First-principles data

| formula | space group | case | expt. | method | remark | result |
|---|---|---|---|---|---|---|
| IrGaGe | F-43m | - | - | r2SCAN | - | number of electrons in occupied 5d states per Ir atom 8.1; mean energy of the filled iridium 5d states measured from the Fermi level -3.03 eV; number of electrons in occupied 4s states per Ga atom 1.2; mean energy of the filled gallium 4s states measured from the Fermi level -6.84 eV; number of electrons in occupied 4p states per Ga atom 1.9; mean energy of the filled gallium 4p states measured from the Fermi level -4.43 eV |
| sulfuryl chloride (SO2Cl2) | Fdd2 | at 2 GPa | - | r2SCAN+D3(BJ) | - | minimum optical phonon frequency ω_min at the Γ point (imaginary modes negative) -48.23 cm^-1 |
| tantalum pentoxide (Ta2O5) | Cm | Nb(Ta) center, site 2a at 0.48 0 0.45 | - | r2SCAN with HSE06 band edges | further charges may be stable | trap level Et − Ev (0/−) 4.12 eV |
| Na3Mg2TaO6 | C2/m | - | - | r2SCAN | - | average Bader volume of Na 7.7 Å3; average Bader volume of Mg 4.6 Å3; average Bader volume of Ta 8.9 Å3; average Bader volume of O 15.0 Å3 |
| Rb3U3Ge2O13 | P-62c | - | - | r2SCAN+U | - | max. atomic moment 0.91 μB; saturation magnetic polarisation Js 0.00 T; energy gain of the FM state over the most stable alternative spin configuration -9 meV per magnetic atom |
| CsNa2As | Fm-3m | - | - | SCAN+rVV10 | - | harmonic mean of the directional hole effective masses 0.299 m_e |
| CaY2Se3 | Immm | - | - | r2SCAN | - | mean Bader charge on calcium atoms 1.41 e; mean Bader charge on yttrium atoms 1.72 e; mean Bader charge on selenium atoms -1.62 e |
| uranium dodecaboride (UB12) | Fm-3m | (100) surface, UB4-terminated, with 4 B beneath and, on the other side, terminated by 4 B, with 4 B beneath | - | r2SCAN | - | surface energy averaged over both terminations 3.06 J m-2; tensile surface stress averaged over both faces and all in-plane directions 1.7 N/m |
| LaAg2Al2 | I4/mmm | - | - | PBEsol | - | minimum optical phonon frequency ω_min at the Γ point (imaginary modes negative) 58.44 cm^-1 |
| Ca8Mg2Zn | C2/m | - | - | r2SCAN | - | elastic tensor component C11 33.3 GPa; elastic tensor component C12 12.7 GPa; elastic tensor component C13 18.4 GPa; elastic tensor component C22 40.4 GPa; elastic tensor component C23 13.6 GPa; elastic tensor component C33 35.1 GPa |
| CsC2O2 | C2/m | - | - | r2SCAN | - | elastic tensor component C44 8.1 GPa; elastic tensor component C55 6.1 GPa; elastic tensor component C66 6.8 GPa; elastic tensor component C15 -7.5 GPa; elastic tensor component C25 -2.6 GPa; elastic tensor component C35 -4.8 GPa |
| PdCoO2 (01-12)/Y2GeO5 (10-1) interface | - | - | - | r2SCAN+rVV10 | this method failed a lab check: work of separation | W_sep 1.29 J m-2 |
| SrSi2-type barium disilicide | - | +0.5% uniaxial strain along [001] | unstrained BaSi2 (orthorhombic BaSi2 type, Pnma): band gap 1.3 eV (300 K, indirect) | HSE06 | - | calculated energy band gap 0.36 eV |
| Cu3ScO6 | Cmmm | - | - | r2SCAN | - | mass per unit volume 5.43 g/cc; E_compound − E_competing phases 51 meV per atom; cohesion energy 4.66 eV per atom |
| K2ErBiTe4 | P2/m | - | - | r2SCAN+rVV10 | 4f levels left out | calculated energy band gap 1.94 eV |
| ScRu2RhC | P4/mmm | - | - | r2SCAN | - | minimum Rh–C interatomic distance 2.02 angstrom; minimum Ru–C interatomic distance 2.03 angstrom; minimum Sc–Ru interatomic distance 2.86 angstrom |
| Rb4KF5 | I4/mmm | - | - | r2SCAN | - | volume 21.7 Å³ per atom |
| K8HI4Cl3 | R-3m | - | - | r2SCAN+rVV10 | - | E above hull 31 meV per atom; cohesion energy 2.93 eV per atom; mass per unit volume 2.71 g/cc; formation energy E_f calculated with spin–orbit coupling (SOC) -1.705 eV per atom |
| SiSF8 | R3 | - | - | HSE06 | - | calculated minimum direct energy gap 7.17 eV |
| Li3TlMg4F12 | Im-3 | - | - | r2SCAN | - | CBM effective mass 1.40 m_e |
| Sc4ZrIr5 | P4/mmm | - | - | r2SCAN | - | wavelength at the reflectance minimum 410 nm; reflectance at the dip minimum 35 % |
| NiV2O6 | C2/c | - | - | r2SCAN+U | - | CBM effective mass 7.10 m_e |
| Ti4MnPd3 | P4/mmm | - | - | r2SCAN | - | plasma energy ħω_p 2.88 eV; Fermi velocity vF (rms) 2.56 ×10⁵ m/s; ρλ 16.9 ×10⁻¹⁶ Ω m²; ħω_p,min 1.48 eV; maximum Drude plasma frequency 3.36 eV; resistivity–mean free path product along the best axis 12.5 ×10⁻¹⁶ Ω m² |
| tetragonal hafnium oxide | - | +1.2% biaxial strain in the (100) plane | unstrained HfO2 (P21/c): volume 11.53 Å³/atom (diffraction) | HISS | - | volume 11.1 Å³ per atom |
| Ni2In-type ytterbium dihydride | - | - | YbH2 (orthorhombic Pnma): bulk modulus 40.2 GPa (Murnaghan equation of state, high-pressure XRD) | r2SCAN | - | bulk modulus K 65 GPa |
| TaN (10-11) (P-6m2) deposited on CuSbS2 (001) | - | - | - | r2SCAN+rVV10 with HSE06 band edges | this method failed a lab check: a barrier's change between two metals on one substrate | electron injection barrier 0.96 eV; hole injection barrier 0.68 eV |
| Mn2Ga2Se5 | P-3m1 | - | - | r2SCAN+rVV10 | - | Mn RMS displacement ⊥ c at 298 K 0.136 angstrom; Ga RMS displacement ⊥ c at 298 K 0.108 angstrom; Se RMS displacement ⊥ c at 298 K 0.113 angstrom |
| Ta6RhIr5 | Immm | - | - | r2SCAN | - | DOS at the Fermi level (SOC included) 0.72 per eV per atom; cohesive energy including spin-orbit coupling 7.49 eV per atom |
| Pd2Ag2Zn | I4/mmm | - | - | r2SCAN | - | shear modulus of elasticity 44.3 GPa; modulus of elasticity 120 GPa; Poisson ratio (ν) 0.35; mass per unit volume 10.6 g/cc; bulk modulus 134 GPa; elastic anisotropy (universal index) 1.4 |
| CaFeO2 | P-421m | (001) surface, ending in Ca over 2 O | - | r2SCAN+U | - | surface relaxation Δz of the outer Ca atoms (relative to the slab center, outward positive) -0.29 angstrom |
| tetragonal Ba2YCu3O6 | - | O(i) center | - | r2SCAN | - | single-atom oxygen binding energy in the host 1.65 eV; volume change on inserting one O atom 5.5 Å3; M_tot(host cell + one O atom) − M_tot(host cell) 0.56 μB; magnitude of the volume change on inserting one O atom 5.5 Å3 |
| (100)-oriented Ag2AuIrS4 surface | Pbam | - | - | r2SCAN | - | surface ionization energy 5.37 eV |